Formula  Space group  Functional  Result  experiment
hedenbergite (CaFeSi2O6)  -  MS2  isotropic shear modulus 72.9 GPa; isotropic Young's modulus 185 GPa; isotropic Poisson's ratio 0.268; elastic constant C11 238 GPa; elastic constant C12 102 GPa; elastic constant C13 73.9 GPa  shear modulus = 61 GPa (hedenbergite, single crystal, 298 K, isotropic aggregate value)
1T-SnS2  -  optB86b-vdW  isotropic shear modulus 21.7 GPa; isotropic Young's modulus 53.8 GPa; isotropic Poisson's ratio 0.237; elastic constant C11 122 GPa; elastic constant C12 32.3 GPa; elastic constant C13 13.1 GPa  -
rock-salt CrN  Fm-3m  rev-vdW-DF2  isotropic shear modulus 154 GPa; isotropic Young's modulus 386 GPa; isotropic Poisson's ratio 0.255  Young's modulus = 400 GPa (B1-NaCl); CrN (Fm-3m): Poisson's ratio = 0.22 (film)
Fe3P  I-4  RPBE  isotropic shear modulus 63.1 GPa; isotropic Young's modulus 167 GPa; isotropic Poisson's ratio 0.326; elastic constant C11 208 GPa; elastic constant C12 146 GPa; elastic constant C13 120 GPa  -
B20 CoSi  P213  PBE+D3  isotropic shear modulus 131 GPa; isotropic Young's modulus 332 GPa; isotropic Poisson's ratio 0.271; elastic constant C11 412 GPa; elastic constant C12 156 GPa; elastic constant C13 156 GPa  C11 = 345.3 GPa (single crystal, 300 K), C12 = 133.2 GPa (single crystal, 6.5 K, sound velocities)
B1 AgBr  -  r2SCAN+D3  isotropic shear modulus 10.7 GPa; isotropic Young's modulus 30.0 GPa; isotropic Poisson's ratio 0.398; elastic constant C11 74.7 GPa; elastic constant C12 36.1 GPa; elastic constant C13 36.1 GPa  shear modulus = 8.7 GPa (isotropic-solid value), Young's modulus = 24.7 GPa, Poisson's ratio = 0.401 (isotropic-solid value), C11 = 56.3 GPa (bromyrite, single crystal, 299 K), C12 = 32.7 GPa (NaCl type, single crystal, 300 K)
MnWO4  P2/c  LAK  isotropic shear modulus 51.0 GPa; isotropic Young's modulus 136 GPa; isotropic Poisson's ratio 0.334; elastic constant C11 205 GPa; elastic constant C12 92.9 GPa; elastic constant C13 107 GPa  -
spinel ZnFe2O4  -  r2SCAN0  isotropic shear modulus 84.4 GPa; isotropic Young's modulus 222 GPa; isotropic Poisson's ratio 0.316; elastic constant C11 279 GPa; elastic constant C12 162 GPa; elastic constant C13 162 GPa  shear modulus = 62.5 GPa (single crystal, Hill average of ultrasonic elastic constants of Watanabe et al.), C11 = 250.5 GPa (ultrasonic phase comparison), C12 = 148.4 GPa (ultrasonic phase comparison)
Cr2AlC MAX phase  P63/mmc  LDA  isotropic shear modulus 152 GPa; isotropic Young's modulus 368 GPa; isotropic Poisson's ratio 0.213; elastic constant C11 413 GPa; elastic constant C12 95.5 GPa; elastic constant C13 128 GPa  shear modulus = 121 GPa (ceramic), Young's modulus = 285 GPa (ceramic), Poisson's ratio = 0.2
α-quartz-type GaAsO4  -  vdW-DF-cx  isotropic shear modulus 21.6 GPa; isotropic Young's modulus 53.7 GPa; isotropic Poisson's ratio 0.241; elastic constant C11 50.9 GPa; elastic constant C12 19.1 GPa; elastic constant C13 21.8 GPa  C11 = 59.3 GPa (by Brillouin spectroscopy, on a single crystal), C12 = 21.1 GPa (single crystal, Brillouin spectroscopy)
strontianite (SrCO3)  No. 62  optB88-vdW  isotropic shear modulus 31.8 GPa; isotropic Young's modulus 82.1 GPa; isotropic Poisson's ratio 0.289; elastic constant C11 76.1 GPa; elastic constant C12 34.7 GPa; elastic constant C13 45.5 GPa  shear modulus = 32 GPa (strontianite (aragonite type), single crystal, 298 K, from single-crystal stiffnesses, Brillouin spectroscopy)
filled skutterudite PrRu4P12  -  vdW-DF-cx  isotropic shear modulus 104 GPa; isotropic Young's modulus 261 GPa; isotropic Poisson's ratio 0.251; elastic constant C11 313 GPa; elastic constant C12 105 GPa; elastic constant C13 105 GPa  -
cubic RbBH4  No. 216  HSEsol  isotropic shear modulus 8.49 GPa; isotropic Young's modulus 21.2 GPa; isotropic Poisson's ratio 0.246; elastic constant C11 33.2 GPa; elastic constant C12 4.3 GPa; elastic constant C13 4.3 GPa  -
rutile MnF2  P42/mnm  LDA  isotropic shear modulus 27.3 GPa; isotropic Young's modulus 75.6 GPa; isotropic Poisson's ratio 0.384; elastic constant C11 119 GPa; elastic constant C12 103 GPa; elastic constant C13 90.7 GPa  shear modulus = 30 GPa (single crystal, Voigt-Reuss-Hill average of measured single-crystal constants), Poisson's ratio = 0.349 (rutile, 293 K, Hill average of single-crystal constants, pulse ultrasonic), C11 = 101.9 GPa (295 K, average of earlier room-temperature measurements), C12 = 79.7 GPa (295 K, average of earlier room-temperature measurements), C13 = 70.9 GPa (rutile, single crystal, ultrasonic light diffraction)
NbFeSb  F-43m  PBE+D3  isotropic shear modulus 88.2 GPa; isotropic Young's modulus 227 GPa; isotropic Poisson's ratio 0.290; elastic constant C11 339 GPa; elastic constant C12 102 GPa; elastic constant C13 102 GPa  -
LiCaAlF6  P-31c  vdW-DF3-opt2  isotropic shear modulus 38.5 GPa; isotropic Young's modulus 97.9 GPa; isotropic Poisson's ratio 0.273; elastic constant C11 121 GPa; elastic constant C12 43.6 GPa; elastic constant C13 52.7 GPa  Young's modulus = 96 GPa (trigonal, 300 K)
GaSb  -  SCAN  isotropic shear modulus 34.1 GPa; isotropic Young's modulus 84.7 GPa; isotropic Poisson's ratio 0.243; elastic constant C11 86.7 GPa; elastic constant C12 39.0 GPa; elastic constant C13 39.0 GPa  shear modulus = 34.2 GPa (isotropic average of measured elastic constants), Young's modulus = 76 GPa (sphalerite), Poisson's ratio = 0.3 (sphalerite), C11 = 88.5 GPa (ZnS type, single crystal, adiabatic), C12 = 40.33 GPa (cubic, single crystal, 298 K)
L12-ordered CoPt3  -  RPBE  isotropic shear modulus 85.0 GPa; isotropic Young's modulus 225 GPa; isotropic Poisson's ratio 0.324; elastic constant C11 299 GPa; elastic constant C12 171 GPa; elastic constant C13 171 GPa  C11 = 297 GPa (L12 ordered (Cu3Au type), single crystal, 300 K, inelastic neutron scattering)
wulfenite (PbMoO4)  I41/a  BLYP  isotropic shear modulus 20.1 GPa; isotropic Young's modulus 54.4 GPa; isotropic Poisson's ratio 0.349; elastic constant C11 89.3 GPa; elastic constant C12 53.9 GPa; elastic constant C13 45.0 GPa  shear modulus = 25.05 GPa (298 K, Hill average from single-crystal elastic constants, ultrasonic pulse), Young's modulus = 66 GPa, Poisson's ratio = 0.35, C11 = 109 GPa (ultrasound velocities), C12 = 68.3 GPa (single crystal), C13 = 52.8 GPa (single crystal)
In  No. 139  SCAN  isotropic shear modulus 4.63 GPa; isotropic Young's modulus 13.4 GPa; isotropic Poisson's ratio 0.446; elastic constant C11 67.6 GPa; elastic constant C12 26.7 GPa; elastic constant C13 35.8 GPa  shear modulus = 3.73 GPa (face-centred tetragonal), Young's modulus = 10.6 GPa (body-centred tetragonal, 293 K), Poisson's ratio = 0.45 (polycrystal, ultrasonic pulse-echo), C11 = 44.5 GPa (single crystal, 293 K), C12 = 40 GPa (single crystal), C13 = 41.51 GPa (bct, single crystal, 300 K)
C15 YAl2  -  vdW-DF-cx  isotropic shear modulus 64.3 GPa; isotropic Young's modulus 154 GPa; isotropic Poisson's ratio 0.194; elastic constant C11 181 GPa; elastic constant C12 35.0 GPa; elastic constant C13 35.0 GPa  C11 = 171 GPa
ZrSiS  No. 129  B3LYP  isotropic shear modulus 87.4 GPa; isotropic Young's modulus 212 GPa; isotropic Poisson's ratio 0.212; elastic constant C11 261 GPa; elastic constant C12 54.8 GPa; elastic constant C13 72.6 GPa  -
ScAlO3 perovskite  -  HSEsol  isotropic shear modulus 137 GPa; isotropic Young's modulus 345 GPa; isotropic Poisson's ratio 0.260; elastic constant C11 485 GPa; elastic constant C12 167 GPa; elastic constant C13 149 GPa  shear modulus = 140 GPa (perovskite, isotropic aggregate value)
gamma-Sn3N4  -  SCAN  isotropic shear modulus 107 GPa; isotropic Young's modulus 269 GPa; isotropic Poisson's ratio 0.257; elastic constant C11 280 GPa; elastic constant C12 137 GPa; elastic constant C13 137 GPa  shear modulus = 64 GPa (γ, spinel, nanoindentation)